DFT results

We ran r2SCAN meta-GGA on CeTcIrSi2 (space group I-4m2) and found that its plasma frequency is 2.77 eV, its rms Fermi velocity is 2.66 ×10⁵ m/s, its resistivity times mean free path is 20.1 ×10⁻¹⁶ Ω m², its lowest plasma frequency is 2.28 eV, its highest plasma frequency is 3.55 eV and its resistivity times mean free path along best axis is 14.2 ×10⁻¹⁶ Ω m².
When YPt4CuAl2 (space group R-3m) is calculated with r2SCAN meta-GGA, the nearest neighbours (Pt–Cu) is 2.51 Å, the nearest neighbours (Pt–Al) is 2.54 Å and the nearest neighbours (Y–Pt) is 3.01 Å.
When C13H9BrF3N (space group P21/m) is calculated with r2SCAN+rVV10, the field gradient Vzz (N) is -8.69 ×10²¹ V/m², the field gradient's asymmetry (N) is 0.10, the quadrupole coupling size (N) is 4.30 MHz, the highest NQR line (N) is 3.33 MHz, the field gradient Vzz (Br) is 76.0 ×10²¹ V/m² and the field gradient's asymmetry (Br) is 0.15.
We ran r2SCAN meta-GGA on PbNb2O6 (space group R3) and found that its volume is 13.7 Å³/atom. As measured, PbNb2O6 (R3m) has a volume of 13.62 Å³/atom (diffraction).
We ran optB88-vdW on CaMg5ZnCu (space group Imm2) (remark: doubtful: it includes the strain energy of another functional's geometry) and found that its energy of formation is -0.13 eV/atom.
We ran r2SCAN meta-GGA on PbHoCuSe3 (space group Pnma) and found that its rms displacement along one axis at 0 K (Pb) is 0.047 Å, its rms displacement along one axis at 0 K (Ho) is 0.036 Å, its rms displacement along one axis at 0 K (Cu) is 0.054 Å and its rms displacement along one axis at 0 K (Se) is 0.043 Å.
When SrPt2B2C (space group I4/mmm) is calculated with DFT (PBEsol), the lowest optical phonon at the zone centre (negative if imaginary) is 109.6 cm⁻¹, the resistivity from phonons at 300 K (in the basal plane) is 15.43 μΩ cm, the resistivity from phonons at 300 K (along c) is 12.19 μΩ cm, the electron-phonon coupling constant λ is 0.218 and the electrons' mean free path at 300 K is 20.33 nm.
We ran HSE06 hybrid DFT on the (100) surface of MgLa2Co2 (space group P4/mbm) (10.9 Å film) and found that its calculated band gap is 0.00 eV.
When SrSc(PO4)2 (space group C2/m) is calculated with r2SCAN meta-GGA, the quadrupole coupling size (Sc) is 9.96 MHz, the highest NQR line (Sc) is 2.05 MHz, the field gradient Vzz (P) is 1.40 ×10²¹ V/m² and the field gradient's asymmetry (P) is 0.10.
We ran revTPSS on 413 MAX phase AlTi4N3 (remark: the same as without the splitting, since it is a metal in revTPSS) and found that its highest phonon at Γ with LO-TO splitting is 614 cm⁻¹.
We ran r2SCAN + SOC on electrons in La2Ru3Ge5 (space group Ibam) (remark: The undoped crystal's own electrons and holes change the coefficient by 10 μV/K or more up to 10²¹ per cm³ at 300 K, up to 10²¹ at 600 K and up to 10²¹ at 900 K, and the second set's often at heavier doping and lower temperature too. Those values, of which some even have their sign reversed, hang on the overlap, and on giving electrons and holes the same relaxation time. HSE06 gives these bands no gap) and found that its Seebeck coefficient at 300 K (doping 1e+18 per cm³) is 21 μV/K, its Seebeck coefficient at 300 K (doping 1e+19 per cm³) is 20 μV/K, its Seebeck coefficient at 300 K (doping 1e+20 per cm³) is 11 μV/K and its Seebeck coefficient at 300 K (doping 1e+21 per cm³) is -33 μV/K.
When HgGeN2 (space group Pna21) is calculated with strained cells' levels (r2SCAN, without spin-orbit coupling), the electrons' deformation potential is 5.2 eV.
When CaWO4 (space group P2/c) is calculated with r2SCAN meta-GGA, the electron Frohlich coupling is 5.15, the electron polaron binding is 326 meV, the hole Frohlich coupling is 5.62 and the mean longitudinal polar phonon is 59 meV.
When YNi12 (space group I4/mmm) is calculated with r2SCAN meta-GGA, the net moment is 0.54 μB/atom.
We ran r2SCAN+U on Na2Cu2TeO6 (space group C2/m) and found that its mean field temperature is 59 K and its Curie Weiss temperature is -25 K. Experimentally, Na2Cu2TeO6 (C2/m) has a Curie-Weiss temperature of -87 K (fitted between 300 and 600 K, from the magnetic susceptibility).
We ran r2SCAN+rVV10 shifted to the HSE06 gap on Rb2ThI2Cl4 (space group I4/mmm) and found that its refractive index at 589 nm (across c) is 1.80 and its refractive index at 589 nm (along c) is 1.87.
We ran DFT-LDA on Ti3Ag (space group Pm-3n) (-3% biaxial strain in the (001) plane, other dimensions held) and found that its density of states within about 0.2 eV of the Fermi level is 1.196 states/eV per atom.
We ran r2SCAN meta-GGA on MgZn2N2 (space group P-3m1) and found that its Frohlich binding (hole) is 89 meV and its Frohlich binding (electron) is 31 meV.
When Mn6O (space group P-31m) is calculated with SCAN, the density of states within about 0.2 eV of the Fermi level is 1.011 states/eV per atom.
We ran r2SCAN+rVV10 on monolayer ZrS3 on TiS2 and found that its unrelaxed work of separation is 0.274 J/m², its spacing is 3.262 Å, its work function of the contact is 5.969 eV and its change of vacuum level on adding the sheet is -0.212 eV.
We ran r2SCAN meta-GGA on CaIn2O4 (space group Pnma) and found that its static permittivity is 19.4.
When ScPt4Al (space group I4/mmm) is calculated with r2SCAN meta-GGA, the calculated band gap is 0.00 eV.
We ran r2SCAN+rVV10 on Y4TeS2 (space group R-3m) and found that its mean ε2 of the transitions between bands from 800 to 2500 nm is 26.9, its mean absorption of a small sphere in water from 700 to 1350 nm is 7.1 μm² per μm³ and its mean absorption of a small sphere in water from 400 to 700 nm is 28.6 μm² per μm³.
We ran r2SCAN+rVV10 on cubic CdS(110) deposited on tetragonal InGaAs2(100) [zincblende (110)], fit 3 and found that its work of separation is 0.55 J/m², its shortest distance across is 2.32 Å and its interface dipole is -0.06 eV.
When C9H10ClNO5S (space group P-1) is calculated with r2SCAN+rVV10, the energy above hull is 357 meV/atom, the cohesive energy is 4.61 eV/atom and the density is 1.70 g/cm³.
When Ag4HgGe2S7 (space group Cc) is calculated with r2SCAN meta-GGA, the refractive indices for light polarised (at θ = 35° from z and φ = 180° from x) is 2.634, the refractive indices for light polarised (along b) is 2.638 and the refractive indices for light polarised (at θ = 55° from z and φ = 0° from x) is 2.771.
When MgIn2P12N22 (space group Pm) is calculated with r2SCAN meta-GGA, the energy of formation is -0.52 eV/atom.
When Sb3O2S3 (space group I4/mmm) is calculated with r2SCAN+rVV10, the nearest neighbours (S–S) is 2.05 Å, the nearest neighbours (Sb–O) is 2.27 Å and the nearest neighbours (Sb–S) is 2.41 Å.
We ran r2SCAN+rVV10 on CsAgMnSe2 (space group I-4m2) and found that its hole mass (in the ab plane) is 1.1 m_e and its hole mass (along c) is 16 m_e.
We ran r2SCAN meta-GGA on CdTcO4I (space group C2/m) and found that its field gradient Vzz (Cd) is 6.67 ×10²¹ V/m², its field gradient's asymmetry (Cd) is 0.26, its field gradient Vzz (Tc) is -1.13 ×10²¹ V/m², its field gradient's asymmetry (Tc) is 0.02, its quadrupole coupling size (Tc) is 3.53 MHz and its highest NQR line (Tc) is 0.589 MHz.
When V on Te's site in amorphous TeO2 is calculated with HSE06 hybrid DFT (remark: this method missed its lab check; a learned potential made the glass; only 3 of 6 sites gave a value), the standard deviation over sites of the vertical level above valence band (charge +1 to 0) is 0.26 eV.
We ran r2SCAN+U on TbCrO4 (space group I4122) and found that its mean Bader charge (Tb) is 2.27 e, its mean Bader charge (Cr) is 2.11 e and its mean Bader charge (O) is -1.10 e.